Compound & Space group & System & lab value & Theory & Remark & Result \\
\hline
NbMoRuPt & Pmmm & - & - & r2SCAN+SOC & - & E_form -0.35 eV per atom \\
Ca3Mg2Zn9 intermetallic & Immm, No. 71 & - & - & r2SCAN & - & bulk modulus K 56 GPa \\
cadmium copper zinc oxide Cd2CuZnO4 & P-42m, No. 111 & - & - & HSE06 & doubtful: the cell and its end members may not have kept one structure & formation energy referenced to the P-43m phases of Cd3ZnO4 and Cu3ZnO4 -91.12 meV atom⁻¹ \\
Cr3Si-type trimolybdenum silicide & - & (001) in-plane biaxial strain of +3% & unstrained Mo3Si (Pm-3n): band gap 0 eV (a metal, no gap) & PBEsol & - & calculated Eg 0.00 eV \\
lanthanum nickel oxide LaNiO4 & P-1, No. 2 & under uniaxial strain of +1% in the [001] direction & - & PBEsol & - & length of lattice vector a 3.890 Å; b-axis lattice constant 3.939 Å; length of lattice vector c 5.883 Å; crystal density 5.656 g/cm^3; mean nearest-neighbour distance 1.777 Å; min. La–1NN distance 2.415 Å \\
CsCl-type CsAu & Pm-3m & - & optical gap 2.6 eV (optical absorption) & r2SCANh & - & calculated Eg 1.62 eV \\
rubidium chromium sulfide RbCr3S5 & C2/m, No. 12 & gap: own, wavelength: 365, period: 100, width: 30, height: 150 & - & r2SCAN, with independent particles & - & film refractive index at 365 nm 2.79; k (film, λ = 365 nm) 1.29 \\
V2OF7 & Cm, No. 8 & - & - & r2SCAN+U+rVV10 and HSE06 & - & static k value 7.5 \\
Fr2ScAgCl6 & Fm-3m & - & - & r2SCAN & - & bulk modulus K 30 GPa \\
wurtzite AlN & P63mc & Hf on Al's site next to Ti on Al's site & - & HSE06 & at or just beyond a band edge in HSE06 & (2-/-) CTL above the VBM 5.68 eV; (2-/-) CTL below the CBM -0.08 eV \\
HfZr3Cu4 & Cm & - & - & r2SCAN & - & hafnium 5d density of states at the Fermi energy per eV per hafnium atom 1.30; zirconium 4d density of states at the Fermi energy per eV per zirconium atom 1.28; copper 3d density of states at the Fermi energy per eV per copper atom 0.16 \\
barium rhodium tin nitride Ba2Rh2Sn2N & C2/m, No. 12 & - & - & r2SCAN & - & imaginary dielectric function ε2 (interband only) at 0.5 eV 30; imaginary dielectric function ε2 (interband only) at 0.75 eV 19; imaginary dielectric function ε2 (interband only) at 1 eV 14; imaginary dielectric function ε2 (interband only) at 1.25 eV 16; imaginary dielectric function ε2 (interband only) at 1.5 eV 14; imaginary dielectric function ε2 (interband only) at 2 eV 11 \\
BaAg2Sn2 intermetallic & I4/mmm, No. 139 & (100) in-plane biaxial strain of -0.75% & - & PET-OMAD-S (machine-learned potential) & - & lowest ω_opt(Γ) (< 0 if imaginary) -27.61 cm⁻¹ \\
Y2Ir5GaB2 & P4/mbm & - & - & r2SCAN & - & reflectance at a wavelength of 450 nm 50 %; reflectance at a wavelength of 550 nm 49 %; reflectance at a wavelength of 633 nm 50 %; reflectance at a wavelength of 650 nm 50 % \\
Ti3Co2Pd intermetallic & P4/mmm, No. 123 & - & - & r2SCAN & - & real part of the relative permittivity at 633 nm 4.9; absorptive part ε2 of the complex permittivity for 633 nm light 16 \\
RbTl3Ce2S6 & C2/m & - & - & HSE06 & - & calculated Eg^dir 1.36 eV; calculated energy gap including spin-orbit interaction 1.13 eV; calculated smallest same-k valence-to-conduction gap with SOC 1.25 eV \\
Mg2IrZn6 & P42/mnm & - & - & r2SCAN & - & Vzz(Mg) 0.81 ×10²¹ V/m²; Mg-site field-gradient asymmetry parameter 0.81; modulus of the magnesium nuclear quadrupole coupling e²Qq/h 3.90 MHz; highest NQR transition frequency for Mg 1.07 MHz \\
selenium monosulfide & P1, No. 1 & - & - & r2SCAN+rVV10 & - & E_form 0.04 eV per atom \\
Ti3Ir3SiGe2 & P-62m, No. 189 & - & - & vdW-DF-cx & - & calculated Eg 0.00 eV \\
RhTeCl & C2/m, No. 12 & two-dimensional structure, 3 monolayers & - & r2SCAN+D3(BJ) & - & cleavage energy 0.37 J m⁻² \\
ScTaO3S & C2/m, No. 12 & - & - & r2SCAN+rVV10 & - & crystal density 6.48 g/cm^3; signed distance to the hull of all other phases (positive above) 90 meV atom⁻¹; cohesive energy 6.98 eV per atom \\
Fe3ZnB2 & C2/m & - & - & r2SCAN & - & ρλ along the worst axis 31.3 ×10⁻¹⁶ Ω m² \\
barium zinc arsenide Ba2ZnAs2 & Ibam, No. 72 & - & - & HSE06 & - & calculated Eg^dir 1.36 eV \\
PtSeS & P3m1, No. 156 & - & - & r2SCAN+D4 & - & V/N 20.1 Å^3/atom \\
C18H19N & C2, No. 5 & - & - & r2SCAN+rVV10 & - & formation energy relative to the convex hull 145 meV atom⁻¹; cohesive energy 4.97 eV per atom; crystal density 1.25 g/cm^3 \\
rhodium palladium arsenide RhPdAs & P4/nmm, No. 129 & - & - & HSE06 & - & lowest ω_opt(Γ) (< 0 if imaginary) 57.37 cm⁻¹ \\
magnesium zinc sulfide Mg3Zn2S5 & R3m, No. 160 & - & - & HSE06 & - & calculated direct band gap 3.669 eV \\
La2Pd6In intermetallic & P-3m1, No. 164 & (10-11) slab, thickness t = 11.6 Å & - & r2SCAN & - & E_surf 1.15 J m⁻² \\
cobalt palladium arsenide CoPdAs & P4/nmm, No. 129 & - & - & r2SCAN & - & imaginary dielectric function ε2 (interband only) at 0.5 eV 36; imaginary dielectric function ε2 (interband only) at 0.75 eV 38; imaginary dielectric function ε2 (interband only) at 1 eV 33; imaginary dielectric function ε2 (interband only) at 1.25 eV 32; imaginary dielectric function ε2 (interband only) at 1.5 eV 28; imaginary dielectric function ε2 (interband only) at 2 eV 18 \\
Ti2NbBi intermetallic & P4/mmm, No. 123 & - & - & r2SCAN & - & ρλ along the worst axis 15.2 ×10⁻¹⁶ Ω m² \\
Zr3BS2 & C2/m & - & - & r2SCAN & - & E_form -1.51 eV per atom \\
bismuth antimonide Bi11Sb & Cm, No. 8 & - & - & r2SCAN+rVV10 & - & Vzz(Sb) -5.79 ×10²¹ V/m²; modulus of the antimony nuclear quadrupole coupling e²Qq/h 76.1 MHz; highest NQR transition frequency for Sb 22.8 MHz \\